Computed values

Compound, Space group, Case, Functional, Result, measured
iron gallium silicide Fe6GaSi, P4/mmm, -, DFT-r2SCAN, constant-volume heat capacity at 50 K 24.8 J/(mol K); constant-volume heat capacity at 100 K 93.6 J/(mol K); constant-volume heat capacity at 200 K 160.0 J/(mol K); constant-volume heat capacity at 298 K 180.0 J/(mol K); constant-volume heat capacity at 600 K 194.4 J/(mol K); constant-volume heat capacity at 1000 K 197.6 J/(mol K), -
lanthanum rhodium oxide LaRh2O6, P-31m, -, DFT-r2SCAN, constant-volume heat capacity at 50 K 32.4 J/(mol K); constant-volume heat capacity at 100 K 72.0 J/(mol K); constant-volume heat capacity at 200 K 137.7 J/(mol K); constant-volume heat capacity at 298 K 173.7 J/(mol K); constant-volume heat capacity at 600 K 209.7 J/(mol K); constant-volume heat capacity at 1000 K 218.7 J/(mol K), -
Zr2CuAl, Amm2, -, DFT-r2SCAN, energy above the ground-state hull 83 meV/atom; cohesive energy per atom 5.01 eV atom⁻¹; density of states at the Fermi level 1.05 per eV per atom; γ_band 9.88 mJ/(mol K²); density 6.07 g/cc, -
WRh2Co, Ama2, "(100) surface, 8.5 Å film", PBEsol+DMFT, electronic heat capacity coefficient 19.056 mJ/(mol K²), -
intermetallic SrCo2In2, I4/mmm, cell parameters taken from SrIr2In2, PBEsol+DMFT, electronic heat capacity coefficient 21.980 mJ/(mol K²), -
intermetallic HfIrCoIn, F-43m, "(110)-oriented surface, 4.5 Å slab", PBEsol+DMFT, electronic heat capacity coefficient 6.804 mJ/(mol K²), -
intermetallic CaAu3Al3, P21/m, -, DFT-r2SCAN, energy above the ground-state hull 73 meV/atom; cohesive energy per atom 3.87 eV atom⁻¹; density of states at the Fermi level 0.36 per eV per atom; γ_band 5.95 mJ/(mol K²); density 8.80 g/cc; ΔH_f (incl. SOC) -0.592 eV atom⁻¹, -
Ni4As3SeS4, R3, -, PBEsol+DMFT at 600 K with a fixed double counting, "percentage of magnetic-ion-derived states at the poorer edge of the DMFT gap E_g, reported as 0 if E_g is zero or set by a wide band 0.00 %; electronic heat capacity coefficient by DMFT 24.5 mJ/(mol K²)", -
cobalt palladium germanide Co3Pd2Ge3, P3m1, -, PBEsol+DMFT, electronic heat capacity coefficient 36.152 mJ/(mol K²), -
palladium platinum silicide PdPtSi, F-43m, -, DFT-r2SCAN, wavenumber of the lowest-lying optical phonon at the Brillouin zone centre (negative if imaginary) 179.0 1/cm; direction-averaged CLTE at 300 K 8.771 10⁻⁶/K; thermodynamic Grüneisen parameter γ_th at 300 K 2.142; heat capacity at 300 K under constant pressure 70.59 J/(mol K); entropy at 298.15 K 94.56 J/(mol K), -
MnCrTi(PO4)3, R3c, -, r2SCAN+U, lattice vibrational entropy at 50 K 16 J/(mol K); lattice vibrational entropy at 100 K 65 J/(mol K); lattice vibrational entropy at 200 K 180 J/(mol K); lattice vibrational entropy at 298 K 283 J/(mol K); lattice vibrational entropy at 600 K 524 J/(mol K); lattice vibrational entropy at 1000 K 731 J/(mol K), -
intermetallic Sr11Ca3, Immm, -, DFT-r2SCAN, energy above the ground-state hull 64 meV/atom; cohesive energy per atom 1.80 eV atom⁻¹; density of states at the Fermi level 0.86 per eV per atom; γ_band 28.3 mJ/(mol K²); density 2.34 g/cc, -
Hf4Mo, C2/m, -, PBEsol+DMFT, electronic heat capacity coefficient 12.815 mJ/(mol K²), -
intermetallic TaNi4, R-3m, -, PBEsol+DMFT, electronic heat capacity coefficient 49.695 mJ/(mol K²), -
PbFCl-type NdSeF, -, -, DFT-r2SCAN, lattice vibrational entropy at 50 K 8.7 J/(mol K); lattice vibrational entropy at 100 K 31.5 J/(mol K); lattice vibrational entropy at 200 K 70.8 J/(mol K); lattice vibrational entropy at 298 K 97.8 J/(mol K); lattice vibrational entropy at 600 K 148.2 J/(mol K); lattice vibrational entropy at 1000 K 186.0 J/(mol K), -
metallic rhodium (Rh), -, -, "PBEsol+DMFT at 600 K with a fixed double counting, paramagnetic", paramagnetic DMFT band gap 0.0 eV; ratio of the DMFT effective mass to the band mass 1.21; γ_DMFT per f.u. 3.7 mJ/(mol K²); instantaneous on-site magnetic moment m_inst (DMFT) 1.325 μB; DMFT local moment m_loc on long timescales 0.12 μB, "band gap = 0 eV (a metal, no gap), Sommerfeld coefficient = 4.7 mJ/(mol K²) (fcc)"
intermetallic LuZn11, Pm-3m, -, "r2SCAN, harmonic", edge wavenumber ratio ν_high/ν_low for the first gap in the r2SCAN lattice vibration spectrum (1 in the absence of a gap) 1; r2SCAN ZPE 25.7 meV/atom; vibrational contribution to the entropy at 298 K using the r²SCAN functional 452 J/(mol K), -
triiron nitride (Fe3N), C2221, -, DFT-r2SCAN, energy above the ground-state hull 76 meV/atom; cohesive energy per atom 4.71 eV atom⁻¹; density of states at the Fermi level 0.44 per eV per atom; γ_band 4.16 mJ/(mol K²); density 7.20 g/cc, Fe3N (P6322): density = 7.36 g/cm³
TiBC, P63/mmc, on the lattice of ScBC, PBEsol+DMFT, electronic heat capacity coefficient 5.463 mJ/(mol K²), -
MgZrAs2Se6, P-3m1, -, "PET-MAD, harmonic, on a structure that the potential relaxed and DFT didn't", MLIP ratio of the top to the bottom of the first phonon gap (1 if gapless) 1; E_ZP (ML potential) 24.5 meV/atom; harmonic lattice entropy at 298 K from ML force field phonons 398 J/(mol K), -
intermetallic TiV2, -, "(110)-cut slab, ~9 Å thick", PBEsol+DMFT, electronic heat capacity coefficient 12.870 mJ/(mol K²), -
ordered Ge0.125Si0.875, R3, -, DFT-r2SCAN, wavenumber of the lowest-lying optical phonon at the Brillouin zone centre (negative if imaginary) 141.1 1/cm; direction-averaged CLTE at 300 K 2.706 10⁻⁶/K; thermodynamic Grüneisen parameter γ_th at 300 K 0.391; heat capacity at 300 K under constant pressure 20.76 J/(mol K); entropy at 298.15 K 21.64 J/(mol K), -
L12 VRh3, -, +2.4% biaxial strain parallel to (111), PBEsol+DMFT, electronic heat capacity coefficient 7.060 mJ/(mol K²), -
cobalt silicide CoSi4, I4/mmm, -, DFT-r2SCAN, energy above the ground-state hull 130 meV/atom; cohesive energy per atom 4.79 eV atom⁻¹; density of states at the Fermi level 0.22 per eV per atom; γ_band 2.55 mJ/(mol K²); density 4.08 g/cc, -
FeSi2, P4/mmm, -, PBEsol+DMFT, electronic heat capacity coefficient 2.520 mJ/(mol K²), -
Ru2MnGe, Fm-3m, -, DFT-r2SCAN, constant-volume heat capacity at 50 K 17.2 J/(mol K); constant-volume heat capacity at 100 K 55.2 J/(mol K); constant-volume heat capacity at 200 K 84.4 J/(mol K); constant-volume heat capacity at 298 K 92.4 J/(mol K); constant-volume heat capacity at 600 K 98.0 J/(mol K); constant-volume heat capacity at 1000 K 99.2 J/(mol K), -
HoNiBi, F-43m, element: Ni, "r2SCAN, harmonic", edge wavenumber ratio ν_high/ν_low for the first gap in the r2SCAN lattice vibration spectrum (1 in the absence of a gap) 1; r2SCAN ZPE 22.9 meV/atom; vibrational contribution to the entropy at 298 K using the r²SCAN functional 119.7 J/(mol K); average vibrational frequency of Ni (r2SCAN) 156 1/cm; ⟨F⟩_Ni (r²SCAN) 86 N/m; RMS displacement of Ni along one axis at 0 K (r2SCAN) 0.0444 Å, -
intermetallic Ag5Zn, P4/mmm, -, DFT-r2SCAN, energy above the ground-state hull 7 meV/atom; cohesive energy per atom 2.65 eV atom⁻¹; density of states at the Fermi level 0.25 per eV per atom; γ_band 3.60 mJ/(mol K²); density 10.02 g/cc, -
intermetallic HfZr2Co3, P-3m1, -, PBEsol+DMFT, electronic heat capacity coefficient 23.580 mJ/(mol K²), -
SrIr2P2, P3221, -, DFT-r2SCAN, lattice vibrational entropy at 50 K 14.5 J/(mol K); lattice vibrational entropy at 100 K 48.0 J/(mol K); lattice vibrational entropy at 200 K 105.5 J/(mol K); lattice vibrational entropy at 298 K 147.0 J/(mol K); lattice vibrational entropy at 600 K 229.0 J/(mol K); lattice vibrational entropy at 1000 K 291.5 J/(mol K), -
lanthanum rhodium phosphide LaRh2P2, P4/nmm, -, DFT-r2SCAN, energy above the ground-state hull 2 meV/atom; cohesive energy per atom 5.55 eV atom⁻¹; density of states at the Fermi level 0.50 per eV per atom; γ_band 5.95 mJ/(mol K²); density 7.96 g/cc, -
intermetallic Co3ZnGa2, P4/mmm, -, DFT-r2SCAN, energy above the ground-state hull 33 meV/atom; cohesive energy per atom 3.67 eV atom⁻¹; density of states at the Fermi level 0.35 per eV per atom; γ_band 4.98 mJ/(mol K²); density 9.01 g/cc, -